First-principles data

| compound | space group | system | method | result | observed |
|---|---|---|---|---|---|
| MgCl2 | - | sheet, two layers, parallel, Cl over Mg | PBE+D3(BJ) | valence band maximum below the vacuum level 8.20 eV | - |
| Ba₂SrTeO₆ | C2/m | - | HSEsol | magnetic moment per atom 0.00 μB/atom | - |
| antiperovskite Ca₃NSb | - | - | DFT-LDA | average volume per atom 21.4 Å³ per atom | volume 22.87 Å³/atom (diffraction) |
| BaCu₂Ge₂O₇ | Pnma | - | DFT (r2SCAN) | ΔEf -1.77 eV per atom | - |
| LuYRh2 | P4/mmm | - | DFT (r2SCAN) | average volume per atom 19.2 Å³ per atom | - |
| Li₂SO₄·H₂O | P2₁ | - | DFT (r2SCAN) | crystallographic density Dx 2.08 g/cc; energy above the convex hull of competing phases -2 meV/atom; cohesive energy per atom 4.24 eV per atom | density 2.05 g/cm³ (300 K) |
| B1 HfC | - | sheared by +3% between the [001] and [110] axes | DFT (PBEsol) | lowest ω_opt(Γ) (< 0 if imaginary) 439.2 cm⁻¹; electron-phonon coupling constant λ 0.178; electronic MFP λe (T = 300 K) 23.77 nm | - |
| Cu-Al-Sn compound Cu₇Al₂Sn | Amm2 | - | DFT (r2SCAN) | resistivity ρ at 300 K 6.0 μΩ·cm | - |
| cesium rubidium palladium carbide (Cs₃RbPd₂C₄) | Cm | - | PET-OMAD-S (machine-learned potential) | average volume per atom 27.6 Å³ per atom | - |
| ordered W₀.₅Mo₀.₅Te₂ | P6̄m2 | - | DFT (r2SCAN) | average electron effective mass 0.43 m_0 | - |
| Sr-Mg compound SrMg | Pm3̄m | - | DFT (PBE) | ΔEf -0.06 eV per atom | - |
| technetium aluminum silicide (Tc₂AlSi₂) | I4/mmm | - | isotropic Eliashberg theory in PBEsol | superconducting transition temperature from isotropic Eliashberg theory 7.6 K | - |
| uranium platinum germanide (UPtGe) | P6₃mc | - | DFT (r2SCAN) | crystallographic density Dx 13.64 g/cc; cohesive energy per atom 5.87 eV per atom; DOS(EF) 0.818 per eV per atom | - |
| mercury fluoride (HgF₂) | P4/mmm | - | DFT (r2SCAN) | magnetic moment per atom 0.00 μB/atom | - |
| CsLi4Pb2Cl13 | P1 | - | r2SCAN+rVV10 | ΔEf -1.55 eV per atom | - |
| sodium lithium praseodymium chloride (Na₂LiPr₃Cl₁₂) | P3 | - | r2SCAN+rVV10 | crystallographic density Dx 3.59 g/cc; energy above the convex hull of competing phases 30 meV/atom | - |
| La4(BH4)2(BO3)3(OH) | C2 | - | hybrid DFT (HSE06) | ΔEf -1.97 eV per atom | - |
| potassium chromium telluride (KCrTe₂) | P3̄m1 | - | DFT (r2SCAN) | maximum magnetic moment on an individual atom 3.25 μB; magnetic polarization J 0.00 T; energy change from FM to the most stable non-FM ordering 0.0 meV per magnetic atom | - |
| InGaS3 | R32 | - | DFT (PBEsol) | computed bandgap energy 0.39 eV | InGaS3 (P61): band gap 2.73 eV (imaging spectroscopic ellipsometry) |
| In6WO12 | R-3 | temperature: 300 | DFT (r2SCAN) | off-diagonal share of κ_lat at 300 K with the r2SCAN meta-GGA 20 %; r2SCAN BTE 4ph share of heat-carrying phonon scattering at T = 300 K 7 % | - |
| B2 RhAl | Pm3̄m | - | DFT (PBEsol) | D(E) averaged from about 0.4 eV below to about 0.4 eV above EF 0.321 states/eV per atom; Hill-averaged shear modulus GH 107.5 GPa; polycrystalline Young's modulus (Hill) 276.0 GPa; C11 336.6 GPa; C12 151.2 GPa; C44 118.6 GPa | - |
| lithium tantalum oxide (Li₃TaO₄) | P2/c | - | DFT (r2SCAN) | crystallographic density Dx 5.93 g/cc; cohesive energy per atom 5.71 eV per atom | - |
| AgIO3 | Pnma | - | DFT (r2SCAN) | crystallographic density Dx 5.92 g/cc; energy above the convex hull of competing phases 27 meV/atom; cohesive energy per atom 2.82 eV per atom | AgIO3 (orthorhombic, Pca21): density 5.89 g/cm³ |
| silver bismuth oxide (AgBiO₃) | R3̄c | - | DFT (r2SCAN) | crystallographic density Dx 8.89 g/cc; energy above the convex hull of competing phases 69 meV/atom; cohesive energy per atom 3.39 eV per atom; DOS(EF) 0.15 per eV per atom | AgBiO3 (ilmenite-type, R-3): density 8.18 g/cm³ (296 K, from unit cell, neutron powder diffraction) |
| Ca₂PtTe₂Cl₄ | P3̄m1 | - | vdW-DF3-opt2 | crystallographic density Dx 4.50 g/cc; energy above the convex hull of competing phases 47 meV/atom | - |
| ScSCl | Pmmn | temperature: 600, doping: 21 | a constant relaxation time in r2SCAN with spin-orbit coupling | Seebeck coefficient at 600 K and an electron concentration of 10²¹ cm⁻³ in the constant relaxation time approximation -182 μV K⁻¹; Seebeck coefficient at 600 K and a hole concentration of 10²¹ cm⁻³ in the constant relaxation time approximation 71 μV K⁻¹ | - |
| 2H-MoTe₂ | P6₃/mmc | sheet, layer count 2 | rev-vdW-DF2 | energy of cleavage 0.38 J m-2 | - |
| wurtzite ZnS | P63mc | -3% uniaxial strain along [0001] | DFT (PBEsol) | average transverse strain 0.791 % | - |
| ZrO(SO₄) | C2/c | - | DFT (r2SCAN) | magnetic moment per atom 0.00 μB/atom | - |
| GdO | F-43m | - | DFT (PBEsol) | unit cell dimension a 5.314 Å | - |
| lithium iron chromium oxide (LiFeCr₂O₈) | C2/m | - | r2SCAN+U | magnetic moment per atom 0.00 μB/atom | - |
| lithium strontium calcium hydride (Li₂SrCaH₆) | Fm3̄m | - | DD-RSH-CAM with spin-orbit coupling | computed DD-RSH-CAM direct–fundamental gap difference Eg,dir − Eg 0.00 eV | - |